Simulation summary

BaCaMgBi2 [Cmc21] was studied in GW (G₀W₀@r2SCAN), where its calculated band gap equals 0.95 eV.
In$_{3}$AlN$_{3}$P [P3m1, No. 156] was studied in PBEsol (remark: without LO-TO splitting), where its highest Γ-point phonon frequency equals 681 1/cm.
Electron carriers in ZnC$_{4}$N$_{6}$ [Pnma, No. 62] was studied in r2SCAN + SOC, where its thermoelectric power at 600 K and a carrier density of 1e+18 cm⁻³ equals -732 μV K⁻¹, its thermoelectric power at 600 K and a carrier density of 1e+19 cm⁻³ equals -534 μV K⁻¹, its thermoelectric power at 600 K and a carrier density of 1e+20 cm⁻³ equals -337 μV K⁻¹ and its thermoelectric power at 600 K and a carrier density of 1e+21 cm⁻³ equals -152 μV K⁻¹.
Within HSE06, LiCuHgSiS$_{4}$ [I$\bar{4}$, No. 82] is found to have a calculated min. direct gap of 2.228 eV.
Cd$_{2}$ZnWO$_{6}$ [P2$_{1}$/c, No. 14] (+1.5% shear strain between [001] and [010]) was studied in HSE06, where its mean distance to the closest neighbouring atom equals 2.003 Å, its minimum first-shell distance around Cd equals 2.242 Å and its largest Cd–ligand distance in the first coordination shell equals 2.804 Å.
Within r2SCAN+rVV10, a film of GeS(100) on MnO$_{2}$(101) is found to have a work of separation per unit area of 1.02 J/m^2, a minimum interfacial distance of 1.82 Å and an interface dipole potential of -1.38 eV.
Within HSE06, the neutral Al self-interstitial in Sr$_{4}$MoAlO$_{8}$ [Cmmm, No. 65] (28-atom cell) (remark: doubtful: differences from other cells or methods may come from unequal k-meshes, smearings or other settings) is found to have a largest local magnetic moment (spin contribution) of 1.478 Bohr magnetons.
Within r2SCAN shifted to the HSE06 gap, Ag8SF6 [R-3] is found to have a RI (long-wavelength limit) of 2.32, a high-frequency dielectric constant of 5.39, a refractive index at a wavelength of 589 nm of 2.49, a long-wavelength birefringence of 0.079, a birefringence Δn at 589 nm of 0.346 and a photon energy hν at the 1 per micron onset of direct absorption of 1.31 eV.
ZnIn$_{2}$Se$_{2}$S$_{2}$ [C2, No. 5] was studied in r2SCAN+rVV10, where its shear elastic modulus equals 20.5 GPa, its Young modulus equals 52.6 GPa, its negative ratio of transverse to axial strain equals 0.28, its crystallographic density D$_{x}$ equals 4.86 g/cc, its hydrostatic bulk modulus equals 39.9 GPa and its universal anisotropy index A^U equals 1.3.
La$_{6}$CoSn$_{2}$S$_{14}$ [P3, No. 143] was studied in r2SCAN shifted to the HSE06 gap, where its photon energy hν at the 1 per micron onset of direct absorption equals 3.46 eV, its calculated blueshift of the absorption onset from the bandgap equals 0.43 eV, its photon energy hν at the 10 per micron onset of direct absorption equals 4.34 eV, its direct optical absorption coefficient α at λ = 589 nm equals 0.00 per μm and its ideal solar cell efficiency η (thickness L = 0.5 μm, direct absorption) equals 1.8 %.
CuMn$_{4}$AlSe$_{8}$ [F$\bar{4}$3m, No. 216] was studied in r2SCAN, where its ΔE$_{f}$ equals -0.76 eV atom⁻¹.
Within r2SCAN, CePuMn2As2O2 [P4mm] is found to have a magnetic moment at the Ce site of -0.87 Bohr magnetons and a magnetic moment at the Pu site of 4.34 Bohr magnetons.
Hf$_{2}$ZrTi$_{3}$N$_{6}$ [C2/m, No. 12] (at 12 GPa) was studied in PBEsol, where its lowest zone-centre optic mode frequency (negative when imaginary) equals 117.3 1/cm.
Within r2SCAN, Y3In [Immm] is found to have a minimum Y–In interatomic distance of 3.20 Å.
FeRh$_{2}$Pt$_{6}$ [P4$_{2}$/mnm, No. 136] was studied in r2SCAN, where its minimum Rh–Pt interatomic distance equals 2.67 Å and its minimum Fe–Pt interatomic distance equals 2.70 Å.
Within r2SCAN, GdCo$_{5}$P$_{3}$ [Pnma, No. 62] is found to have a total magnetic moment per atom of 0.00 μB/atom.
Within r2SCAN, MnCo$_{3}$ [P4/mmm, No. 123] is found to have a total magnetic moment per atom of 2.26 μB/atom. In the lab, Co0.75Mn0.25 (alloy, Fm-3m) shows a saturation moment per atom of 0.5 μB (magnetisation).
CdZn$_{5}$Se$_{4}$S$_{2}$ [P31m, No. 157] was studied in HSE06, where its calculated band gap equals 2.38 eV.
Within r2SCAN+rVV10, CdSb$_{2}$F$_{8}$ [C2/m, No. 12] is found to have a n(F 2p) per atom summed over filled states of 5.6 and a mean energy of the filled fluorine 2p states measured from the valence band edge of -3.41 eV.
Within r2SCAN, NaC$_{2}$O$_{2}$ [C2/m, No. 12] (remark: doubtful) is found to have a conduction-band effective mass of 2.96 m_e.
Within r2SCAN, Sr$_{2}$PtGa [P2$_{1}$/m, No. 11] is found to have a ΔE$_{f}$ of -0.74 eV atom⁻¹.
TlRhF$_{6}$ [R$\bar{3}$, No. 148] was studied in PBEsol, where its calculated band gap equals 0.55 eV.
Within r2SCAN + SOC, hole carriers in YAP (YAlO$_{3}$) is found to have a thermoelectric power at room temperature and a carrier density of 1e+18 cm⁻³ of 664 μV K⁻¹, a thermoelectric power at room temperature and a carrier density of 1e+19 cm⁻³ of 467 μV K⁻¹, a thermoelectric power at room temperature and a carrier density of 1e+20 cm⁻³ of 283 μV K⁻¹ and a thermoelectric power at room temperature and a carrier density of 1e+21 cm⁻³ of 142 μV K⁻¹.
SrCu(CO$_{3}$)$_{2}$ [P$\bar{1}$, No. 2] was studied in HSE06, where its calculated band gap equals 3.87 eV.
Within G₀W₀@r2SCAN (with r2SCAN's spin-orbit coupling added), scheelite-type CaSeO$_{4}$ is found to have a calculated minimum direct band gap (G0W0+SOC) of 7.08 eV and a calculated E$_{g}$,dir − E$_{g}$ (G0W0+SOC) of 0.04 eV.
Within r2SCAN+U, Bi$_{2}$NiTiO$_{6}$ [R3, No. 146] is found to have an electric field gradient V$_{zz}$ at Ni of 0.093 ×10²¹ V/m², a Ni quadrupolar asymmetry parameter η$_{Q}$ of 0.00, a magnitude of e²qQ/h at the Ni site of 0.366 MHz, a highest-frequency Ni NQR line of 0.183 MHz, an electric field gradient V$_{zz}$ at Ti of 2.26 ×10²¹ V/m² and a Ti quadrupolar asymmetry parameter η$_{Q}$ of 0.00.
Within r2SCAN, V5MnRu4 [P4/mmm] is found to have a slope of ln(magnetic moment) vs. ln(volume) of 3.70 and a hydrostatic bulk modulus of 196 GPa.
Fe2Co7 [P-62m] was studied in r2SCAN, where its total magnetic moment per atom equals 1.98 μB/atom.
Fr$_{2}$AgGa$_{3}$F$_{12}$ [R$\bar{3}$m, No. 166] was studied in r2SCAN, where its avg. Bader charge (Fr) equals 0.96 e, its avg. Bader charge (Ag) equals 0.81 e, its avg. Bader charge (Ga) equals 2.21 e and its avg. Bader charge (F) equals -0.78 e.
ordered Cs$_{0.5}$Li$_{2.5}$Bi [P3m1, No. 156] was studied in PBEsol+D3(BJ), where its ΔE$_{f}$ equals -0.50 eV atom⁻¹.
La$_{8}$Ge$_{5}$Bi [I$\bar{4}$, No. 82] was studied in r2SCAN, where its electric field gradient V$_{zz}$ at Bi equals 13.3 ×10²¹ V/m², its Bi quadrupolar asymmetry parameter η$_{Q}$ equals 0.00, its magnitude of e²qQ/h at the Bi site equals 136 MHz and its highest-frequency Bi NQR line equals 22.6 MHz.
Within r2SCAN+U, Fe$_{3}$OF$_{5}$ [Cmmm, No. 65] is found to have an elastic stiffness C44 of 24.1 GPa, an elastic stiffness C55 of 49.0 GPa and an elastic stiffness C66 of 18.4 GPa.